crystal, symmetry, case, experiment, functional, remark, result
L12 Ni₃Sn, Pm3̄m, -, "Ni3Sn (P63/mmc): Sommerfeld coefficient 9 mJ/(mol K²) (from the heat capacity, on a polycrystal)", PBEsol+DMFT, -, electronic heat capacity coefficient γ 9.140 mJ/(mol K²)
Sc₂NbAs₃, I4/mmm, -, -, PBEsol+DMFT, -, electronic heat capacity coefficient γ 10.128 mJ/(mol K²)
ludwigite-type Ni₂GaO₂(BO₃), -, -, -, r2SCAN+U, -, vibrational entropy (50 K) 4.5 J/(mol K); vibrational entropy (100 K) 24.3 J/(mol K); vibrational entropy (200 K) 81.9 J/(mol K); vibrational entropy (298 K) 135.9 J/(mol K); vibrational entropy (600 K) 261.0 J/(mol K); vibrational entropy (1000 K) 367.2 J/(mol K)
Rh₄Zn₃Ga, P4/mmm, -, -, r²SCAN, -, energy above hull 0.0 meV/atom; cohesive energy 4.19 eV/atom; states at Fermi level 0.36 per eV per atom; unenhanced Sommerfeld coefficient 6.72 mJ/(mol K²); density 10.57 g/cm³
MgHfCoGa, F4̄3m, on the lattice of MgHfRhGa, -, PBEsol+DMFT, -, electronic heat capacity coefficient γ 14.688 mJ/(mol K²)
LaNi2Zn10, Fmmm, -, -, r²SCAN, -, energy above hull 69 meV/atom; cohesive energy 2.39 eV/atom; states at Fermi level 0.41 per eV per atom; unenhanced Sommerfeld coefficient 12.5 mJ/(mol K²); density 7.72 g/cm³
Ca₃Mg₂Al₄, C2/m, -, -, r²SCAN, -, energy above hull 78 meV/atom; cohesive energy 2.88 eV/atom; states at Fermi level 0.33 per eV per atom; unenhanced Sommerfeld coefficient 7.02 mJ/(mol K²); density 2.11 g/cm³
CaMn₂Ge₂, I4/mmm, -, -, r²SCAN, -, energy above hull 0.0 meV/atom; cohesive energy 3.78 eV/atom; states at Fermi level 0.25 per eV per atom; unenhanced Sommerfeld coefficient 2.90 mJ/(mol K²); density 5.19 g/cm³
DyRuGa₃, Pm3̄m, -, -, r²SCAN, -, energy above hull 3 meV/atom; states at Fermi level 0.33 per eV per atom; unenhanced Sommerfeld coefficient 3.90 mJ/(mol K²); density 9.09 g/cm³
Ag₂Zn₃Al, C2/c, -, -, r²SCAN, -, energy above hull 47 meV/atom; cohesive energy 2.29 eV/atom; states at Fermi level 0.25 per eV per atom; unenhanced Sommerfeld coefficient 3.54 mJ/(mol K²); density 7.87 g/cm³
SrCaSb, I4/mmm, -, -, r2SCAN+rVV10, -, isochoric heat capacity (50 K) 34.8 J/(mol K); isochoric heat capacity (100 K) 58.8 J/(mol K); isochoric heat capacity (200 K) 70.2 J/(mol K); isochoric heat capacity (298 K) 72.6 J/(mol K); isochoric heat capacity (600 K) 74.4 J/(mol K); isochoric heat capacity (1000 K) 74.7 J/(mol K)
amorphous Si47Y31Al22 oxide, -, -, -, r2SCAN+rVV10, a learned potential made the glass, vibrational entropy at 300 K 1.94 k_B per atom; zero-point energy 88.9 meV/atom
Ca₂Pd₅Cu₅, Pmmm, -, -, r²SCAN, -, energy above hull 16 meV/atom; cohesive energy 4.05 eV/atom; states at Fermi level 0.32 per eV per atom; unenhanced Sommerfeld coefficient 9.0 mJ/(mol K²); density 7.95 g/cm³
GdCuO₃, Pnma, -, -, r²SCAN, -, vibrational entropy (50 K) 7.0 J/(mol K); vibrational entropy (100 K) 26.0 J/(mol K); vibrational entropy (200 K) 67.0 J/(mol K); vibrational entropy (298 K) 103.0 J/(mol K); vibrational entropy (600 K) 179.0 J/(mol K); vibrational entropy (1000 K) 240.5 J/(mol K)
SrRh₂Ga₃, Cmcm, -, -, r²SCAN, -, energy above hull 0.0 meV/atom; cohesive energy 4.27 eV/atom; states at Fermi level 0.36 per eV per atom; unenhanced Sommerfeld coefficient 5.10 mJ/(mol K²); density 7.46 g/cm³
HfIn, C2/m, -, -, r²SCAN, -, energy above hull 53 meV/atom; cohesive energy 4.58 eV/atom; states at Fermi level 0.50 per eV per atom; unenhanced Sommerfeld coefficient 2.38 mJ/(mol K²); density 11.16 g/cm³; formation energy with spin-orbit coupling -0.207 eV/atom